Computed values

Ba2ScRhO6 (space group Fm-3m) by r2SCAN meta-GGA => B/G 1.70, longitudinal sound velocity vL 6.63 km s⁻¹, transverse elastic wave velocity vt 3.81 km s⁻¹, average sound speed v_avg 4.23 km s⁻¹, T_Debye 530 K, minimum lattice thermal conductivity 1.4 W/(m·K)
Hf3NiIr2Ga2Al (space group Amm2) by r2SCAN meta-GGA => shortest Ni–Al distance 2.46 Å, shortest Ni–Ga distance 2.48 Å, shortest Ir–Al distance 2.70 Å, shortest Hf–Ir distance 2.74 Å
ZnMnAl4Se8 (space group C2) by r2SCAN meta-GGA => energy above the convex hull 1 meV/atom, cohesive energy of the solid 3.81 eV/atom, theoretical density 4.14 g/cm³
wakefieldite (YVO4), for T = 600 K by r2SCAN meta-GGA => phonon thermal conductivity (κph) 4.6 W/(m·K), lattice thermal conductivity without isotope scattering 4.6 W/(m·K), lattice thermal conductivity including grain-boundary scattering (100 nm grains) 3.9 W/(m·K), phonon thermal diffusivity Dph 1.6 mm²/s, volumetric heat capacity at constant volume 2.83 MJ/(m³ K), heat-capacity-weighted anharmonic phonon linewidth as a percentage of frequency 4.1
cristobalite-like GeSe2 (space group I-42d), for T = 600 K by r²SCAN+rVV10 => lattice thermal conductivity along the a axis 1.4 W/(m·K), κ_lat (b axis) 1.4 W/(m·K), lattice thermal conductivity along the c axis 2.2 W/(m·K)
Ni2P (space group P-62m) by OFR2 => mean atomic volume 11 Å^3/atom; vs experiment: volume = 11.17 Å³/atom (diffraction)
BaGdAgSe3 (space group Cmcm) by r²SCAN+rVV10 => net spin moment 0.0 μB per atom
pyrochlore Y2Hf2O7 (space group Fd-3m), O vacancy defect by r²SCAN, against HSE06's band edges => oxygen vacancy donor level below the conduction band minimum 1.14 eV, energy separation between the deepest defect level and the nearest band edge 1.30 eV
Zn2V4O9 (space group C2/c) by r²SCAN+U => calculated electronic band gap 1.2 eV
CuIn2GeO6 (space group P21/c) by r2SCAN meta-GGA => maximum on-site magnetic moment 0.66 μB, magnetisation μ0M 0.00 T, energy of the lowest non-ferromagnetic order relative to the ferromagnetic state -7 meV per magnetic atom
Sr2NiCuP2 (space group P-6m2) by DFT (PBEsol) => density of states within about 0.4 eV of the Fermi energy 0.432 states/eV per atom
Sc4Pt3Ga (space group R-3m) by r2SCAN meta-GGA => Bader partial charge averaged over Sc sites 1.63 e, Bader partial charge averaged over Pt sites -1.91 e, Bader partial charge averaged over Ga sites -0.80 e